DFT results

The (100) surface of CdHg4Se2Te3 (space group I-4m2) (4.5 Å film) was studied in GGA-PBEsol, where its conduction band minimum below the vacuum level equals 4.1 eV.

SrCu2SiS4 (space group I-42m) was studied in GGA-PBEsol, where its average volume per atom equals 19 Å³ per atom.

Within r²SCAN, W5Al (space group Cmmm) is found to have a maximum ρλ over the transport axes of 22.7 ×10⁻¹⁶ Ω m².

Within r2SCAN with HSE06 band edges, a crystalline Al gate electrode on HfSiO4 (remark: a learned potential made the glass; doubtful) is found to have a p-type Schottky barrier of 4.817 eV.

MnHfBr6 (space group R3) was studied in r2SCAN+rVV10, where its interlayer slip barrier per unit area equals 1.21 meV/Å² and its energy barrier for interlayer sliding at the more resistant gap if two exist equals 1.21 meV/Å².

Within r²SCAN, Ti4TaNb2 (space group P-1) is found to have a bulk modulus K of 137 GPa.

SrAuF6 (space group P-1) was studied in r²SCAN, where its electron effective mass me* at 6° to [011] equals 16 m0, its electron effective mass me* at 12° to [01−1] equals 36 m0 and its electron eff. mass (6° off the (100) normal) equals 39 m0.

Within r2SCAN+rVV10, SrTeS2 (space group C2/c) is found to have an E_hull of 67 meV per atom, a crystal binding energy relative to isolated atoms of 3.85 eV atom⁻¹, a density ρ of 4.13 g cm⁻³ and a formation energy per atom including spin-orbit coupling of -1.201 eV atom⁻¹.

Within r²SCAN, Li3MnPu2S6 (space group C2/m) is found to have a saturation magnetisation μ_0M_s of 0.20 T and a spin polarization at the Fermi level of 100 %.

ScGeSe3 (space group P-31m) was studied in r2SCAN+rVV10, where its density ρ equals 4.71 g cm⁻³, its energy above the convex hull of competing phases equals 16 meV per atom and its crystal binding energy relative to isolated atoms equals 4.39 eV atom⁻¹.

ScFe6Ge6 (space group P6/mmm) was studied in r²SCAN, where its single-crystal elastic constant C11 equals 252 GPa, its single-crystal elastic constant C12 equals 68.5 GPa, its single-crystal elastic constant C13 equals 59.4 GPa, its single-crystal elastic constant C33 equals 327 GPa and its single-crystal elastic constant C44 equals 68.1 GPa.

defect chalcopyrite ZnAl2Se4 was studied in r2SCAN shifted to the HSE06 gap, where its E_onset (direct absorption, α = 1/μm) equals 3.33 eV, its calculated onset–gap separation (E_onset − E_gap) equals 0.03 eV, its E_onset (direct absorption, α = 10/μm) equals 4.23 eV, its direct absorption coefficient at 589 nm equals 0.00 per μm and its limiting efficiency of a 0.5-micrometre-thick solar cell based on the direct absorption spectrum equals 2.0 %.

Tin incorporated on the bismuth sublattice in half-Heusler YPdBi (space group F-43m) was studied in r2SCAN with HSE06 band edges (remark: Its formation energy is below zero at every Fermi level, so either the crystal takes up this defect in bulk, or a competing phase that would limit it isn't listed), where its transition level ε(0/-) measured from the VBM equals 0.01 eV and its transition level ε(0/-) measured down from the CBM equals 0.30 eV.

BaLaCuSe3 (space group Cmcm) was studied in r2SCAN+SOC, where its intrinsic S at 900 K equals -470 uV/K.

Within r2SCAN+rVV10, the Bi (0001)/Ca4P2O (101) interface (remark: this method failed a lab check: work of separation) is found to have a work of separation W_sep of 0.66 J/m2.

Within GW (G0W0 from r2SCAN), SrRu2O6 (space group P-31m) is found to have a calculated band-gap energy of 1.6 eV. Experiment gives it a band gap of 0.4 eV (single crystal, 10 K, Ru L3 RIXS).